DFT results

| Formula | Space group | System | Method | Remark | Result | experimental value |
|---|---|---|---|---|---|---|
| film of CaI₂(0001) on CuGaS₂(110) | - | - | r2SCAN+rVV10 with HSE06 band edges | - | barrier height for holes going from CaI₂ to CuGaS₂ -0.907 eV; barrier height for electrons going from CuGaS₂ to CaI₂ 1.19 eV | - |
| Zn₂GaCr₃Se₈ | R3̄m | - | r2SCAN | - | B/G 2.04; longitudinal sound velocity vL 4.77 km/s; transverse speed of sound 2.60 km/s; average elastic wave velocity vm 2.90 km/s; Debye characteristic temperature 312 K; amorphous limit of the lattice thermal conductivity 0.73 W/m-K | - |
| Ba₂NbN₃ | C2/c | - | HSE06 | - | computed Eg^dir 2.95 eV; computed electronic band gap Eg with SOC included 2.93 eV | - |
| Zn₂SnF₆ | P3̄1m | mobile electrons | r2SCAN+SOC | - | S (900 K, doping 1e+18 cm⁻³) -567 μV K⁻¹; S (900 K, doping 1e+19 cm⁻³) -370 μV K⁻¹; S (900 K, doping 1e+20 cm⁻³) -185 μV K⁻¹; S (900 K, doping 1e+21 cm⁻³) -86 μV K⁻¹ | - |
| orthorhombic perovskite SmScO₃ | - | - | r2SCAN | - | stiffness coefficient c44 88.4 GPa; stiffness coefficient c55 86.4 GPa; stiffness coefficient c66 108 GPa | - |
| Rb2NaCrBr6 | Fm-3m | - | r2SCAN+U+rVV10 | - | valence-band separation Ev1 − Ev2 within the VBM spin channel 0.00 eV | - |
| C₁₄H₁₄N₄O₄ | P1̄ | - | r2SCAN+rVV10 | - | mean Bader charge on carbon atoms 0.45 e; mean Bader charge on hydrogen atoms 0.17 e; mean Bader charge on oxygen atoms -1.25 e; mean Bader charge on nitrogen atoms -0.90 e | - |
| 2H-LiTaS₂ | - | - | HSE06 | - | computed E_gap 1.1 eV | - |
| BaNiO₃(112̄0) grown on B(011̄2) | - | - | r2SCAN+rVV10 | - | interfacial work of separation 3.59 J m-2; minimum distance across the interface d_min 1.34 Å; interfacial dipole energy -0.94 eV | - |
| Ba₂PdAgAl₆ | R3̄m | - | r2SCAN | - | interband ε2 at 3 eV 15; interband ε2 at 5 eV 3.9 | - |
| MgCdTe₂ | I4̄2d | tellurium on the cadmium site | r2SCAN+rVV10 with HSE06 band edges | further charges may be stable | (+/2+) double donor level above the valence band 0.28 eV; (+/2+) double donor level below the conduction band 2.17 eV; (0/+) donor level above the valence band 0.69 eV; (0/+) donor level below the conduction band 1.76 eV; (2−/0) transition level above the valence band 1.67 eV; (2−/0) transition level below the conduction band 0.78 eV | - |
| BaFe₄O₇ | P6₃/m | temperature: 600 K | r2SCAN+U | - | lattice thermal conductivity along the a axis within a single 100 nm grain 2.0 W/m-K; intragranular κ_lat along the b axis (grain size 100 nm) 2.0 W/m-K; c-axis κph within one 100 nm crystallite 1.6 W/m-K | - |
| Y₃Sb₅O₁₂ | I4̄3m | - | r2SCAN | - | 4d orbital population per Y atom (occupied states) 1.1; occupied Y 4d band centre relative to the VBM -3.28 eV; 5s orbital population per Sb atom (occupied states) 1.5; occupied Sb 5s band centre relative to the VBM -5.96 eV; 5p orbital population per Sb atom (occupied states) 1.6; occupied Sb 5p band centre relative to the VBM -3.31 eV | - |
| Sn2Si3C3 | Pm | +1% biaxial strain in the (100) plane | HSE06 | - | DOS within ~0.2 eV of EF 0.157 states/eV per atom; energy relative to the unstrained structure 2.031 meV/atom; average in-plane stress (σxx + σyy)/2 (tensile > 0) 2.182 GPa | - |
| Pt₂InSi₂ | C2/m | - | r2SCAN | - | shortest Si–Si distance 2.42 Å; NN Pt–Si separation 2.45 Å; NN Pt–In separation 2.80 Å | - |
| Rb₃K₂AtO₆ | C2/m | - | r2SCAN+SOC | - | valence-band spin splitting 0.00 meV; valence-band spin-splitting coefficient α 0.00 eV Å; magnitude of the conduction-band spin splitting 0.00 meV; spin-splitting coefficient α for conduction electrons 0.00 eV Å | - |
| CsCaSmCl₆ | P3̄1c | - | r2SCAN+rVV10 | 4f levels left out | convex hull distance ΔE_hull 58 meV/atom; density 2.78 g/cm3 | - |
| CdGeAs₂(100) grown on MgSiAs₂(001), fit 3 | - | - | r2SCAN+rVV10 | - | interfacial work of separation 2.06 J m-2; closest atomic contact across the interface 2.29 Å; dipole at the interface -0.38 eV | - |
| CuTi(PO₄)₂ | P1 | - | r2SCAN+U | - | mean Bader charge on copper atoms 1.39 e; mean Bader charge on titanium atoms 2.48 e; mean Bader charge on phosphorus atoms 3.90 e; mean Bader charge on oxygen atoms -1.46 e | - |
| MgIrF₆ | R3̄ | (101̄1)-oriented surface, a half layer of Mg termination above F, from the bulk band edges | HSE06 | - | VBM depth below vacuum 8.8 eV | - |
| Ca2Au15Sn2 | R-3m | - | r2SCAN | - | plasma energy 4.26 eV; root mean square (RMS) electron velocity on the Fermi surface 6.38 ×10⁵ m/s; ρλ 18.4 ×10⁻¹⁶ Ω m²; minimum unscreened plasma frequency 3.85 eV; plasma frequency along the direction where it is highest 5.00 eV; resistivity × MFP along the best axis 14.4 ×10⁻¹⁶ Ω m² | - |
| double perovskite Sr₂CoTeO₆ | - | - | r2SCAN | - | cell length a 5.660 Å; cell length b 5.622 Å; lattice constant c 9.709 Å | a = 5.642 Å (295 K, X-ray and neutron powder diffraction, on the paper's own axes) |
| Bi₂FeGaO₆ | Cm | - | r2SCAN+U and HSE06 | has imaginary modes | high-frequency dielectric constant 5.22; refraction index 2.29; optical birefringence 0.180; sub-gap reflectivity R 0.153; optical polarizability 18.6 Å³ per formula unit; frequency of the highest polar LO mode 704 cm^-1 | - |
| SnBeSe2 | P63mc | - | r2SCAN+rVV10 | - | lowest optical-branch frequency at the BZ center (negative for an imaginary mode) 24.29 cm^-1 | - |
| MnAl₂I₄Br₄ | C2/m | - | r2SCAN+U+rVV10 | - | average spin moment per Mn atom including induced moments 5 Bohr magnetons | - |
| NaTlSbBr6 | P312 | - | r2SCAN+rVV10 | - | N(EF) including spin-orbit coupling 0.50 per eV per atom | - |
| K3InBi2 | Ibam | - | HSE06 | - | computed E_gap 0.7 eV | - |
| Tl₂PbZrSe₄ | C2/c | - | HSE06+SOC | - | Seebeck coefficient α at 600 K without doping 71 μV K⁻¹; Seebeck coefficient α at 900 K without doping 79 μV K⁻¹ | - |
| Sb₄S₃ | R3̄m | - | r2SCAN+rVV10 | - | N(EF) including spin-orbit coupling 0.09 per eV per atom | - |
| a-La₂O₃-Ta₂O₅-ZrO₂-TeO₂ (molar ratio 53.6:28.2:9.1:9.1) | - | - | r2SCAN+rVV10 | a learned potential made the glass; this method failed its lab check; its conductivities tend to be low | harmonic Allen-Feldman heat conductivity at 300 K 0.687 W/m-K; thermal diffusivity α at 300 K 0.316 mm²/s | - |
| La2Ir3AgGa4 | P-4m2 | - | r2SCAN | - | mean Bader charge on lanthanum atoms 1.64 e; mean Bader charge on iridium atoms -1.41 e; mean Bader charge on silver atoms -0.36 e; mean Bader charge on gallium atoms 0.33 e | - |
| Cu3WSe4 | P-43m | - | r2SCAN | - | plasma energy 1.07 eV; root mean square (RMS) electron velocity on the Fermi surface 1.39 ×10⁵ m/s; ρλ 62.7 ×10⁻¹⁶ Ω m²; spin polarisation of the current 100 % | - |